First-principles data

monoclinic Ge2OBr2 (space group C2/m) | DFT (r2SCAN) | r2SCAN band gap without spin-orbit coupling 2.84 eV
orthorhombic Bi3TaO7 (space group C2221) | DFT (r2SCAN) | r2SCAN band gap without spin-orbit coupling 2.76 eV
monoclinic FrRbO2 (space group C2/c) | DFT (r2SCAN) | r2SCAN band gap without spin-orbit coupling 2.06 eV
tetragonal Rb2KInF6 (space group I4/m) | DFT (r2SCAN) | r2SCAN band gap without spin-orbit coupling 6.36 eV
C14H11NO3 (space group P21) | DFT (r2SCAN) | r2SCAN band gap without spin-orbit coupling 2.68 eV
rhombohedral ordered K0.75Na0.25TlBr2 (space group R-3m) | DFT (r2SCAN) | r2SCAN band gap without spin-orbit coupling 3.55 eV
monoclinic Ca2CeHfN4 (space group P2/m) | DFT (r2SCAN) | r2SCAN band gap without spin-orbit coupling 1.12 eV
monoclinic KSr2LaSe4 (space group P2/m) | DFT (r2SCAN) | r2SCAN band gap without spin-orbit coupling 1.81 eV
monoclinic BaThWN4 (space group P21/m) | DFT (r2SCAN) | r2SCAN band gap without spin-orbit coupling 2.71 eV
triclinic C17H13AgClN3S (space group P-1) | DFT (r2SCAN) | r2SCAN band gap without spin-orbit coupling 2.73 eV
double perovskite Sr2AlTaO6 | DFT (r2SCAN) | r2SCAN band gap without spin-orbit coupling 4.18 eV
half-Heusler TaIrGe | DFT (r2SCAN) | r2SCAN band gap without spin-orbit coupling 1.17 eV; vs experiment: band gap = 1.64 eV (cubic half-Heusler (LiAlSi-type), ceramic, 300 K, UV-vis diffuse reflectance)
CsRb2Ca2F7 (space group I4/mmm) | DFT (r2SCAN) | r2SCAN band gap without spin-orbit coupling 7.01 eV
cubic CaAgSb (space group F-43m) | DFT (r2SCAN) | r2SCAN band gap without spin-orbit coupling 0.30 eV
monoclinic KH7C3O3 (space group C2/m) | DFT (r2SCAN) | r2SCAN band gap without spin-orbit coupling 4.48 eV
monoclinic Cd2UO5 (space group C2/c) | DFT (r2SCAN) | r2SCAN band gap without spin-orbit coupling 2.26 eV
Na2NpN3 (space group C2/m) | DFT (r2SCAN) | r2SCAN band gap without spin-orbit coupling 0.86 eV
orthorhombic ordered ZrI2.5Cl0.5 (space group Amm2) | DFT (r2SCAN) | r2SCAN band gap without spin-orbit coupling 0.21 eV
monoclinic Ca2CdCl6 (space group C2/m) | DFT (r2SCAN) | r2SCAN band gap without spin-orbit coupling 4.59 eV